First-principles data

With DD-r²SCANH, we obtain for K2BeGeTe4 (space group #82) (+2% biaxial strain in the (001) plane) a theoretical band gap of 1.77 eV. Calculations on InGa2AlP4 (space group #156) with TASK yield a theoretical band gap of 1.95 eV. With DD-RSH-CAM with spin-orbit coupling, we obtain for YWN3 (space group #15) a theoretical band gap of 3.71 eV. With HSE06, we obtain for CoPd6Cu (space group C2/m) a theoretical band gap of 0.00 eV. Calculations on BaSrCd2F8 (space group #82) with HSE06 yield a theoretical band gap of 6.56 eV. Calculations on KPbAlCl6 (space group #149) with r²SCAN+rVV10 yield a theoretical band gap of 4.33 eV. Calculations on NaTl3Cr2V2Cl12 (space group #1) with HSE06 yield a theoretical band gap of 3.10 eV. With rVV10, we obtain for Cu7AgS4 (space group #8) a theoretical band gap of 0.00 eV. With HISS, we obtain for Sc2Pt2Ni2ZnIn (space group #115) a theoretical band gap of 0.00 eV. Calculations on TlYO3 (space group #73) with G0W0 with spin-orbit coupling yield a theoretical band gap of 2.20 eV. Calculations on blue gold (AuIn2) with r²SCAN yield a theoretical band gap of 0.00 eV. Measurements on AuIn2 (Fm-3m) find a band gap of 0 eV (a metal, no gap). Calculations on CoPt3O6 (space group #65) with GW (G0W0 from r²SCAN) yield a theoretical band gap of 1.28 eV. With HSE06, we obtain for Ba2MnPt3Sb4 (space group #115) a theoretical band gap of 0.00 eV. With PBEsol, we obtain for Pt3Pd (space group #139) (+3% biaxial strain in the (001) plane) a theoretical band gap of 0.00 eV. Calculations on LaNiCuSi (space group #186) with PBEsol yield a theoretical band gap of 0.00 eV. Calculations on NbSn2PtTe8 (space group #156) with HSE06 yield a theoretical band gap of 0.00 eV. With HSE12s, we obtain for MnGe2 (space group #69) a theoretical band gap of 0.00 eV. With optB88-vdW, we obtain for CrB-type YGe a theoretical band gap of 0.00 eV. As measured, it has a band gap of 0 eV (metallic, no gap). Calculations on FePO4 (space group #2) with r²SCAN+U yield a theoretical band gap of 2.94 eV. With HSE06, we obtain for AuV2O6 (space group #15) a theoretical band gap of 1.40 eV. With HISS+SOC, we obtain for Cs2CdCl3I (space group #107) (on the lattice of Cs2PbCl3I) a theoretical band gap of 4.08 eV. With r²SCAN, we obtain for Y3AuCu2 (space group #123) a theoretical band gap of 0.00 eV. With HSE06, we obtain for the random-alloy phase of Sc1.875Al0.125O3 (space group #206) (remark: The cell didn't keep the structure that is given, since the atoms of one kind of site moved 0.12 Å together, so its values are those of a distorted form) a theoretical band gap of 5.72 eV. With PBEsol+D3(BJ), we obtain for CaB2C2 (space group #140) a theoretical band gap of 0.33 eV.